Calculated properties

SnCrCuS₄ (No. 74) was studied in r²SCAN, where its molar heat capacity at constant volume at 50 K equals 32.2 J/(mol K), its molar heat capacity at constant volume at 100 K equals 83.3 J/(mol K), its molar heat capacity at constant volume at 200 K equals 138.6 J/(mol K), its molar heat capacity at constant volume at 298 K equals 156.1 J/(mol K), its molar heat capacity at constant volume at 600 K equals 170.1 J/(mol K) and its molar heat capacity at constant volume at 1000 K equals 172.9 J/(mol K).
Within r²SCAN, half-Heusler SnPdHf is found to have a molar heat capacity at constant volume at 50 K of 25.2 J/(mol K), a molar heat capacity at constant volume at 100 K of 53.1 J/(mol K), a molar heat capacity at constant volume at 200 K of 68.4 J/(mol K), a molar heat capacity at constant volume at 298 K of 71.7 J/(mol K), a molar heat capacity at constant volume at 600 K of 74.1 J/(mol K) and a molar heat capacity at constant volume at 1000 K of 74.7 J/(mol K).
AlFeTi₂ (No. 216) (double counting: fixed, bands: pbesol, kelvin: 600) was studied in PBEsol+DMFT at 600 K with a fixed double counting, where its DMFT magnetic-ion character of the band-edge states (lesser of the two edge values, 0 if there is no gap or a broad band defines it) equals 0.00 % and its electronic heat capacity coefficient by DMFT equals 28 mJ/(mol K²).
Pt₃Nb₅O (No. 193) was studied in r²SCAN, where its E_hull equals 26 meV/atom, its cohesive energy E_c equals 6.75 eV per atom, its electronic DOS g(E_F) equals 0.74 per eV per atom, its unrenormalized Sommerfeld coefficient γ_0 equals 15.57 mJ/(mol K²), its ρ_calc equals 12.69 g/cm^3 and its ΔE_f with SOC equals -0.967 eV per atom.
Within PBEsol+DMFT, 3R-NbS₂ (No. 160) is found to have a γ of 7.458 mJ/(mol K²). Experimentally, NbS2 (P63/mmc) has a Sommerfeld coefficient of 18.39 mJ/(mol K²) (below 10 K, from the heat capacity, on a polycrystal).
antiperovskite Mn3ZnN (Pm-3m) was studied in r²SCAN, where its E_hull equals 0.0 meV/atom, its cohesive energy E_c equals 3.56 eV per atom, its electronic DOS g(E_F) equals 0.37 per eV per atom, its unrenormalized Sommerfeld coefficient γ_0 equals 4.40 mJ/(mol K²) and its ρ_calc equals 6.62 g/cm^3.
TiMnPtGa (F-43m) was studied in r²SCAN, where its E_hull equals 120 meV/atom, its cohesive energy E_c equals 4.69 eV per atom, its electronic DOS g(E_F) equals 0.69 per eV per atom, its unrenormalized Sommerfeld coefficient γ_0 equals 6.52 mJ/(mol K²), its ρ_calc equals 10.38 g/cm^3 and its ΔE_f with SOC equals -0.579 eV per atom.
Within r2SCAN+rVV10, BaAgCuCl5 (C2/c) is found to have an E_hull of 65 meV/atom, a cohesive energy E_c of 3.55 eV per atom, an electronic DOS g(E_F) of 0.25 per eV per atom, an unrenormalized Sommerfeld coefficient γ_0 of 4.80 mJ/(mol K²) and a ρ_calc of 3.90 g/cm^3.
Within r²SCAN, ThPS (P4/nmm) is found to have an E_hull of 30 meV/atom, a cohesive energy E_c of 5.86 eV per atom, an electronic DOS g(E_F) of 0.31 per eV per atom, an unrenormalized Sommerfeld coefficient γ_0 of 2.22 mJ/(mol K²), a ρ_calc of 7.55 g/cm^3 and a ΔE_f with SOC of -1.756 eV per atom.
Nb₂RhIrBa₂F₂ (No. 115) (lattice parameters set to Ba₂IrRhSb₂F₂ values) was studied in PBEsol+DMFT, where its γ equals 25.640 mJ/(mol K²).
Within r²SCAN, LuN (No. 225) is found to have a vibrational entropy S_vib at T = 50 K of 3.6 J/(mol K), a vibrational entropy S_vib at T = 100 K of 13.4 J/(mol K), a vibrational entropy S_vib at T = 200 K of 32.4 J/(mol K), a vibrational entropy S_vib at T = 298 K of 47.4 J/(mol K), a vibrational entropy S_vib at T = 600 K of 78.8 J/(mol K) and a vibrational entropy S_vib at T = 1000 K of 103.4 J/(mol K).
Within r²SCAN, ordered Ba₀.₇₅Sr₀.₂₅In (No. 123) is found to have an E_hull of 41 meV/atom, a cohesive energy E_c of 2.72 eV per atom, an electronic DOS g(E_F) of 0.11 per eV per atom, an unrenormalized Sommerfeld coefficient γ_0 of 0.54 mJ/(mol K²) and a ρ_calc of 5.25 g/cm^3.
Ga₂Ca₂Sr₃ (No. 12) was studied in r²SCAN, where its E_hull equals 43 meV/atom, its cohesive energy E_c equals 2.46 eV per atom, its electronic DOS g(E_F) equals 0.62 per eV per atom, its unrenormalized Sommerfeld coefficient γ_0 equals 10.15 mJ/(mol K²) and its ρ_calc equals 3.07 g/cm^3.
Pt₄TiZr₂Hf (No. 6) was studied in a learned potential, harmonic, at constant volume, without any electrons' part, on a structure that the potential relaxed and DFT didn't, where its MLIP harmonic C_V(298 K) equals 191.2 J/(mol K).
Within PBEsol+DMFT, In₂CuPd₂ (No. 12) (lattice parameters set to Au₂CuIn₂ values) is found to have a γ of 4.560 mJ/(mol K²).
CrBaS₂ (No. 129) was studied in r²SCAN, where its E_hull equals 14 meV/atom, its cohesive energy E_c equals 4.52 eV per atom, its electronic DOS g(E_F) equals 0.09 per eV per atom, its unrenormalized Sommerfeld coefficient γ_0 equals 0.84 mJ/(mol K²) and its ρ_calc equals 4.32 g/cm^3.